According to lab measurements, C12H12F3NO3S (P1, 32 atoms per cell, 293 K, diffraction) has a unit-cell volume of 333.1 Å³.
According to lab measurements, C5H5O5NS (P212121, 68 atoms per cell, 293 K, diffraction) has a unit-cell volume of 716.3 Å³.
According to lab measurements, Gd4Zn5Ge6 (Cmc21, Z = 4, diffraction) has a unit-cell volume of 1223 Å³.
In the laboratory, C8H4Cl12CuN6 (P-1, Z = 1, 296 K, diffraction) shows a unit-cell volume of 552.1 Å³.
According to lab measurements, BaThO3 (cubic perovskite, Pm-3m, Z = 1, sample analysis showed excess BaO, X-ray powder diffraction) has a unit-cell volume of 90.88 Å³.
According to lab measurements, ZnS (sphalerite (zinc blende), F-43m, Z = 4, ceramic, powder X-ray diffraction) has a unit-cell volume of 158.4 Å³.
According to lab measurements, Y2O3 (Ia-3, Z = 16, diffraction) has a unit-cell volume of 1185 Å³.
According to lab measurements, NaC6O9NH10S (P-1, 56 atoms per cell, 296 K, diffraction) has a unit-cell volume of 552.9 Å³.
In the laboratory, MgCdC2O6 (R-3, hexagonal axes, Z = 3, diffraction) shows a unit-cell volume of 309.1 Å³.
According to lab measurements, CoSe2 (trogtalite, Pa-3, 12 atoms per cell) has a unit-cell volume of 202.3 Å³.
In the laboratory, Ti3Pt5 (Ibam, Z = 4, diffraction) shows a unit-cell volume of 486.8 Å³.
According to lab measurements, CdCr2Se4 (spinel, Fd-3m, Z = 8) has a unit-cell volume of 1244 Å³.
According to lab measurements, Al2Ce (C15 (Cu2Mg type), Fd-3m, 24 atoms per cell) has a unit-cell volume of 519.7 Å³.
According to lab measurements, NbSi2 (C40, P6222, Z = 3) has a unit-cell volume of 131.5 Å³.
In the laboratory, Rb2Ni3S4 (Fmmm, Z = 4, powder X-ray diffraction) shows a unit-cell volume of 796 Å³.
In the laboratory, LaIrSi3 (BaNiSn3 type, I4mm, 10 atoms per cell, powder x-ray diffraction) shows a unit-cell volume of 179.9 Å³.
According to lab measurements, C3H9BPF3 (P21/m, Z = 2, 100 K, diffraction) has a unit-cell volume of 328.1 Å³.
According to lab measurements, CaFeO3 (Pnma, 20 atoms per cell, 300 K, powder diffraction) has a unit-cell volume of 215 Å³.
In the laboratory, Re (P63/mmc, 2 atoms per cell, single crystal, 293 K, X-ray diffraction) shows a unit-cell volume of 29.43 Å³.
In the laboratory, InH18C6S3Cl3O3 (P-1, 68 atoms per cell, 90 K, diffraction) shows a unit-cell volume of 813.3 Å³.
According to lab measurements, K2UO4 (K2MgF4 type, I4/mmm, Z = 2) has a unit-cell volume of 246.2 Å³.
In the laboratory, BaNaFe2F9 (P21/c, 52 atoms per cell, diffraction) shows a unit-cell volume of 707.5 Å³.
In the laboratory, Ce(SiPt)2 (P4/nmm, Z = 2, powder) shows a unit-cell volume of 177 Å³.
In the laboratory, DyCoH8C6N6O4 (Cmcm, 104 atoms per cell, 300 K, diffraction) shows a unit-cell volume of 1257 Å³.
According to lab measurements, BaTiO3 (tetragonal perovskite, P4mm, 5 atoms per cell, XRD) has a unit-cell volume of 64.33 Å³.
In the laboratory, RbHgF3 (Pm-3m, 5 atoms per cell, diffraction) shows a unit-cell volume of 89.31 Å³.
In the laboratory, Na2CdSn (P63/mmc, Z = 2, X-ray diffraction) shows a unit-cell volume of 218 Å³.
In the laboratory, VP2O7 (I-42d, 40 atoms per cell, diffraction) shows a unit-cell volume of 514.3 Å³.
In the laboratory, TaO2 (rutile, P42/mnm, Z = 2) shows a unit-cell volume of 67.88 Å³.
In the laboratory, MnB2 (P6/mmm, Z = 1) shows a unit-cell volume of 23.83 Å³.
In the laboratory, Al2NiO4 (Fd-3m, 56 atoms per cell, powder X-ray diffraction at room temperature) shows a unit-cell volume of 520.7 Å³.
In the laboratory, TbN (Fm-3m, 8 atoms per cell, powder) shows a unit-cell volume of 119.2 Å³.